orthorhombic BaO3 [Aea2, no. 41] by HSE06 => calculated minimum direct band gap 4.49 eV, calculated Eg (with SOC) 4.50 eV
MnRh4Ga3 [R-3m] by r2SCAN => number of electrons in occupied 4p states per Ga atom 2.1, gallium 4p band centre (filled states only, Fermi level at zero) -4.34 eV
orthorhombic TbVB4 [Pbam, no. 55], (100) surface, terminated by B (out of TbVB2), with B, TbVB (out of TbVB2) and B beneath by r2SCAN => γ_surf 2.95 J/m²
monoclinic SnGe3Si2N8 [C2/m, no. 12], neutral germanium monovacancy (6-fold site), 28 atoms per supercell by PBEsol (remark: doubtful: the moment doesn't fit the electron count, so bands are partly filled on this k-mesh) => net spin magnetisation per cell 2.534 μB, largest atomic spin magnetic moment 0.365 μB
rhombohedral Lu2IrNi3 [R-3m, no. 166] by vdW-DF-cx => DOS near EF (about ±0.2 eV) 0.925 states/eV per atom
FrCo3O6 [C2/m] by r2SCAN+U shifted to the HSE06 gap => refractive index extrapolated to infinite wavelength 2.31, ε∞ 5.32, n at 589 nm 2.54, long-wavelength Δn 0.422, birefringence at a wavelength of 589 nm 0.586, direct absorption onset at α = 1 μm⁻¹ 2.73 eV
cubic Cs2WBr6 [Fm-3m, no. 225] by HSE06 => calculated minimum direct band gap 1.36 eV
tetragonal Na2CuSnSe4 [I-4, no. 82] by r2SCAN+rVV10 shifted to the HSE06 gap => calculated E_onset − Eg 0.56 eV, direct absorption onset at α = 10 μm⁻¹ 1.61 eV, α at 589 nm (direct transitions only) 2.5 per μm, photovoltaic efficiency limit of a 0.5 μm film from direct optical transitions 17.0 %
tetragonal NH6PO4 by HSE06 => calculated energy gap 7.54 eV; vs observed: optical gap 6.8 eV (approximate one-photon absorption edge)
CaB2C2 [I4/mcm], interstitial C by r2SCAN with HSE06 band edges => ZPL (h⁺ capture at q = -1) 0.80 eV, reorganization energy for hole capture by the q = -1 defect 0.15 eV, mean energy of the phonons coupled to hole capture by a centre of charge -1 84 meV, lower-bound estimate of the Huang–Rhys parameter S for hole trapping in charge state -1 1.8, classical energy barrier for hole capture by multiphonon emission at charge -1 0.69 eV, luminescence band maximum for radiative capture of a hole by the defect with charge -1 0.65 eV
tetragonal Zr4NbRh3 [P4/mmm, no. 123] by r2SCAN => electric field gradient Vzz at Nb 10.3 ×10²¹ V/m², Nb quadrupolar asymmetry parameter ηQ 0.00, Nb NQCC (absolute value) 79.3 MHz, frequency of the uppermost Nb NQR line 13.2 MHz
monoclinic Nd(HF)(BF4)2F [P21/m, no. 11], B 1s photoelectron line, reference: ZrB2, in space group 191 by r2SCAN => core-electron binding energy (CEBE) measured from the VB top 190.53 eV, chemical shift of the core level 2.63 eV, core-level binding energy shift due to initial-state effects -1.76 eV, relaxation contribution to the binding energy shift 4.39 eV
tetragonal Nb2Co2GaSb [I-42d, no. 122], electrons in the conduction band by r2SCAN + spin-orbit coupling (remark: The undoped crystal's own electrons and holes change the coefficient by 10 μV/K or more up to 10¹⁹ per cm³ at 900 K, and the second set's often at heavier doping and lower temperature too. Those values hang on the gap, and on giving electrons and holes the same relaxation time. HSE06 gives these bands a gap of 1.22 eV) => max. power factor/τ (T = 300 K) 22 ×10¹⁰ W/(m K² s), max. power factor/τ (T = 600 K) 52 ×10¹⁰ W/(m K² s), max. power factor/τ (T = 900 K) 77 ×10¹⁰ W/(m K² s)
glassy Al42.86N14.29O42.86, nickel-on-aluminum substitution, EF = E_VBM, μ_Ni = E(fcc Ni), μ_Al = E(fcc Al), energies per atom, average over sites by r2SCAN (remark: the same calculation in HSE06 failed its lab check in oxides; a learned potential made the glass) => defect formation enthalpy in charge state +1 5.31 eV, defect formation enthalpy in charge state 0 5.57 eV, defect formation enthalpy in charge state -1 6.92 eV, defect formation enthalpy in charge state -2 10.64 eV
orthorhombic Ba4AgAuO6 [Cmcm, no. 63], P = 20 GPa by r2SCAN => cell length a 12.93 Å, b-axis lattice constant 5.416 Å, lattice parameter c 10.52 Å, mass per unit volume 8.564 g/cm³, average nearest-neighbor distance 2.182 Å, minimum first-shell distance around O 1.976 Å; vs observed: Ba4AgAuO6 (Cmcm): a = 13.275, b = 5.782, c = 11.396 Å (diffraction, on the paper's own axes)
NiAs-type CrS [P63/mmc, no. 194], at the lattice parameters of NbS by r2SCAN => average nearest-neighbor distance 2.522 Å, ⟨d⟩ from the Cr site to its 6 NNs 2.522 Å